Formula, Space group, Method, Remark, Result, observed
WSnS3Se, P3m1, PBE+D3(BJ), doubtful: the cell is unstable against strain in DFT, elastic stiffness constant C11 180.7 GPa; elastic stiffness constant C12 51.83 GPa; elastic stiffness constant C13 9.48 GPa; elastic stiffness constant C33 52.25 GPa; elastic stiffness constant C44 -11.06 GPa, -
CsMnPO4, P-3, r2SCAN, -, net magnetization 0.00 μ_B/atom, -
molybdenum tungsten silicide MoWSi4, Cmmm, r2SCAN, without LO-TO splitting, ω_max(Γ) 447 1/cm, -
calcium magnesium arsenide Ca2MgAs2, Cmc21, HSE06, -, calculated minimum vertical gap between the valence and conduction bands 2.16 eV, -
SbSBr, Pnma, HSE06, -, calculated minimum vertical gap between the valence and conduction bands 2.58 eV, band gap = 2.22 eV
intermetallic TiMo3, P4/mmm, PET-MAD-S 1.6 (machine-learned potential), -, elastic stiffness constant C44 68.40 GPa; Poisson's ratio (Hill) 0.294; longitudinal acoustic velocity (polycrystalline average) 5.455 km s⁻¹; transverse sound velocity v_t of the polycrystalline aggregate 2.948 km s⁻¹; Θ_D (elastic) 390.3 K, -
KReO4, I41/a, r2SCAN, -, atomic volume 16.9 Å³ per atom, volume = 16.92 Å³/atom (diffraction)
Sr2VTcO6, Cmmm, r2SCAN+U, -, net magnetization 0.10 μ_B/atom, -
ZnGaBS4, I-4, HSEsol, -, formation energy per atom -0.75 eV per atom, -
SrEu(CO3)2, R3m, r2SCAN, -, formation energy per atom -2.40 eV per atom, -
Ta2BC, Pmmn, r2SCAN, -, elastic shear modulus 209 GPa; Young's modulus 513 GPa, -
Zr2RhIn8, P4/mmm, r2SCAN, -, theoretical density 8.30 g/cc; energy above the convex hull of competing phases 21 meV per atom; crystal binding energy relative to isolated atoms 3.63 eV per atom; density of states at the Fermi energy 0.39 per eV per atom, -